Computed values

[r²SCAN with HSE06 band edges] defect chalcopyrite ZnGa2S4, Ga_i center: (+3/+1) CTL above the VBM = 2.02 eV, (+3/+1) CTL below the CBM = 1.53 eV, (+1/0) CTL above the VBM = 3.08 eV, (+1/0) CTL below the CBM = 0.46 eV, (0/-1) CTL above the VBM = 3.24 eV, (0/-1) CTL below the CBM = 0.30 eV
[r2SCAN] HfV4W in F-43m, no. 216: bulk modulus = 198 GPa
[PBEsol] AlB2-type ZrB2 in P6/mmm, no. 191: unit-cell parameter a = 3.154 Å, cell parameter along the c axis = 3.508 Å; vs observed: a = 3.167, c = 3.531 Å (AlB2-type hexagonal (C32), ceramic, X-ray diffraction)
[r²SCAN+rVV10] YScC in P3m1, no. 156: Sc–C nearest-neighbor distance = 2.31 Å, Y–C nearest-neighbor distance = 2.45 Å
[r2SCAN] LaPd2P2 in I4/mmm, no. 139: plasma frequency = 4.29 eV, root mean square (RMS) electron velocity on the Fermi surface = 6.57 ×10⁵ m/s, ρ·λ = 18.0 ×10⁻¹⁶ Ω m², lowest Drude plasma frequency = 4.07 eV, max. plasma freq. = 4.68 eV, resistivity–mean free path product along the best axis = 15.8 ×10⁻¹⁶ Ω m²
[PBEsol] Ag2ZnSn in Cmmm, no. 65: E_form = 0.07 eV per atom
[r2SCAN] CeEuAl2O6 in Imm2, no. 44: per-atom electron population of the occupied Eu(4f) states = 6.4, centre of gravity of the occupied Eu 4f states with respect to the Fermi energy = -0.87 eV, per-atom electron population of the occupied Al(3p) states = 0.6, centre of gravity of the occupied Al 3p states with respect to the Fermi energy = -5.77 eV, per-atom electron population of the occupied O(2p) states = 5.0, centre of gravity of the occupied O 2p states with respect to the Fermi energy = -4.07 eV
[r²SCAN+rVV10] C6H8CoO4 in P2/c, no. 13: stiffness coefficient c46 = 8.0 GPa
[r2SCAN] Zn2Ga6Al3 in R-3m, no. 166: electronic DOS at the Fermi energy = 0.32 per eV per atom
[r2SCAN] Li8N2Se in I41md, no. 109: position of the strongest Raman peak = 596 1/cm, area percentage of the strongest Raman peak = 20, Raman efficiency of the strongest peak = 200 ×10⁻⁹ per cm per sr, differential Raman cross section per unit volume summed over all lines = 1000 ×10⁻⁹ per cm per sr, average electronic contribution to the dielectric constant = 4.97
[r²SCAN+SOC] CaMgF4 in Cmc21, no. 36: valence-band spin-splitting energy = 5 meV, CB spin splitting = 0.00 meV
[r2SCAN] NbVW in P4/nmm, no. 129: V/N = 15.7 Å³/atom
[r²SCAN+U+rVV10] PbCu6O2(SeO3)2Cl5 in C2/m: E_above_hull = 13 meV/atom, density = 4.70 g/cm^3, ΔHf (incl. SOC) = -0.891 eV per atom; vs observed: density 4.606 g/cm³ (allochalcoselite, monoclinic, calculated from X-ray cell)
[MS2] cubic LaH2: unit-cell parameter a = 5.631 Å; vs observed: a = 5.666 Å (fluorite, 298 K)
[r²SCAN+rVV10] GaSe2 in P1, no. 1: electron mass 17° off the [11−1] direction = 0.15 m0, electron mass 16° off the [1−1−1] direction = 0.71 m0, electron mass 19° off the [101] direction = 0.84 m0
[r2SCAN] GaPOS3 in P1, no. 1, -1.2% uniaxial strain parallel to [001]: calculated bandgap = 3.34 eV